DFT results

Au2Pd3Ti4 (space group C2/m, #12) by r²SCAN -> net moment 0.00 μB per atom
B-Ta2O5, silver at an interstitial site, in the growth that favours it most by r²SCAN with HSE06 band edges (remark: further charges may be stable) -> formation energy with Fermi level in mid gap 1.68 eV
NpOI (space group P4/nmm, #129) by rVV10 (remark: doubtful) -> density of states within about 0.2 eV of the Fermi level 1.283 states/eV per atom, spin polarisation near the Fermi level 100 %, largest spin moment on one atom 3.313 μB
L21 InZrNi2 by r²SCAN (remark: without LO-TO splitting) -> top optical phonon 202 cm⁻¹
MoCdTeO6 (space group P-42_1m, #113) by GGA-PBE -> volume 15.0 Å³ per atom [lab value: volume 14.07 Å³/atom (293 K, diffraction)]
VCrAlC (space group P-6m2) by r²SCAN -> largest spin moment within a sphere 1.40 μB, best other order less best altermagnet -137 meV per magnetic atom
Pd3Nb2 (space group Immm, #71) by r²SCAN -> volume 15.9 Å³ per atom
Cu4Rh2TiAl5 (space group I4/mmm) by MACE-MPA-0 (machine-learned potential) -> energy of formation -0.52 eV per atom
CaMo3O13P3 (space group P2_1/m, #11) by r²SCAN+U shifted to the HSE06 gap -> refractive index at long wavelengths 1.82, electronic permittivity 3.32, refractive index at 589 nm 1.86, birefringence at long wavelengths 0.050, birefringence at 589 nm 0.059, onset of direct absorption at 1 per μm 3.78 eV
In8SbAs7 (space group F-43m, #216), single aluminum impurity atom by r²SCAN+rVV10 (remark: it replaces In) -> heat of solution at saturation 0.09 eV, change of volume -12.1 Å³ per solute atom
W3ThCs2O12 (space group R-3m, #166) by r²SCAN -> energy of formation -2.64 eV per atom
Al2HfO5 glass, substitutional hydrogen on the oxygen site, mean over sites by HSE06 (remark: this method failed its lab check; a learned potential made the glass; the carrier often lies away from the defect) -> transition level above valence band (+1/0) 4.92 eV, transition level below conduction band (+1/0) 0.81 eV, transition level above valence band (0/-1) 4.82 eV, transition level below conduction band (0/-1) 0.91 eV, transition level above valence band (+1/-1) 4.87 eV, transition level below conduction band (+1/-1) 0.86 eV
zinc blende MgTe by HSE06 -> volume 33.8 Å³ per atom [lab value: MgTe (P63mc): volume 33.00 Å³/atom (diffraction)]
TaMo2N3 (space group Amm2) by HSE12s -> density of states within about 0.2 eV of the Fermi level 0.424 states/eV per atom
Al2PtPd (space group Fm-3m, #225) by r²SCAN -> colour CIELAB (L*) 75, colour CIELAB (a*) 27, colour CIELAB (b*) 23, colour CIELAB (C*) 36
InRu4Sc5 (space group P4/mmm, #123) by r²SCAN -> interband ε2 (0.5 eV) 50, interband ε2 (0.75 eV) 29, interband ε2 (1 eV) 10, interband ε2 (1.25 eV) 8.0, interband ε2 (1.5 eV) 13, interband ε2 (2 eV) 14